{"formula": "Sr7Hf(BO3)6", "sg": "R-3, rhombohedral", "case": "strontium-site lithium, site 18f at 0.04 0.46 0.32", "xc": "r²SCAN with HSE06 band edges", "remark": "further charges may be stable", "unpaired electrons (charge 0)": 1, "unpaired electrons (charge -1)": 0.00}
{"formula": "NaBiTe2", "sg": "Fd-3m", "case": "temperature: 300", "xc": "r²SCAN+rVV10", "lattice thermal conductivity in its best direction at 300 K by the Boltzmann equation in r2SCAN [W/(m K)]": 1.19, "mean lattice thermal conductivity with one isotope of each element at 300 K by the Boltzmann equation in r2SCAN [W/(m K)]": 1.19, "share of the heat-carrying phonons' scattering that is by four-phonon collisions at 300 K by the Boltzmann equation in r2SCAN [%]": 12.5, "free path beyond which half of the heat is carried at 300 K by the Boltzmann equation in r2SCAN [nm]": 15.5, "lattice thermal conductivity along a at 300 K by the Boltzmann equation in r2SCAN [W/(m K)]": 1.19, "lattice thermal conductivity along b at 300 K by the Boltzmann equation in r2SCAN [W/(m K)]": 1.19, "measured": "NaBiTe2 (alloy, Fm-3m): thermal conductivity 0.64 W/(m K) (300 K)"}
{"formula": "Li3FeN2", "sg": "I-42d, tetragonal", "xc": "DFT (r2SCAN)", "shear modulus [GPa]": 82, "Young's modulus [GPa]": 195}
{"formula": "TeSe5", "sg": "C2, monoclinic", "xc": "r²SCAN+rVV10", "mean phonon frequency (Te) [cm-1]": 97, "mean phonon frequency (Se) [cm-1]": 128}
{"formula": "Hf3MoMn8", "sg": "P1, triclinic", "xc": "DFT (r2SCAN)", "elastic constant (C24) [GPa]": 4.9, "elastic constant (C25) [GPa]": 1.8, "elastic constant (C26) [GPa]": 3.0, "elastic constant (C34) [GPa]": -6.3, "elastic constant (C35) [GPa]": -2.4, "elastic constant (C36) [GPa]": -1.5}
{"formula": "Pb2Ti4O9F2", "sg": "C2/m, monoclinic", "xc": "DFT (r2SCAN)", "field gradient Vzz (Pb) [×10²¹ V/m²]": 9.48, "field gradient's asymmetry (Pb)": 0.58, "field gradient Vzz (F) [×10²¹ V/m²]": 3.19, "field gradient's asymmetry (F)": 0.40}
{"formula": "SrNi4Sn2", "sg": "I4/mcm", "xc": "DFT (r2SCAN)", "shear modulus [GPa]": 38.2, "Young's modulus [GPa]": 103, "Poisson ratio": 0.35, "density [g/cm³]": 7.84, "hydrostatic bulk modulus [GPa]": 110, "universal anisotropy index": 0.96}
{"formula": "GeSH2", "sg": "Cm, monoclinic", "case": "germanium-site silicon, 1 in 9", "xc": "r²SCAN+rVV10", "lattice constant a [Å]": 5.926, "lattice constant b [Å]": 3.420, "lattice constant c [Å]": 7.787, "mean distance from the doped site to its 3 nearest neighbours [Å]": 2.290, "change in volume per atom [%]": -0.840}
{"formula": "Li2HgI4", "sg": "I-42m, tetragonal", "case": "at 0.5 GPa", "xc": "PBEsol+D3(BJ)", "remark": "without LO-TO splitting", "highest zone-center phonon [cm-1]": 348}
{"formula": "MgZnTe2", "sg": "I-42d", "xc": "DFT (r2SCAN)", "bulk modulus [GPa]": 43}
{"formula": "CsLiPuCl6", "sg": "P-31c", "xc": "r²SCAN+rVV10", "volume [Å³/atom]": 33.2}
{"formula": "Dy2MoO5", "sg": "P4/m, tetragonal", "xc": "DFT (r2SCAN)", "density [g/cm³]": 7.94, "energy above competing phases [meV/atom]": 28}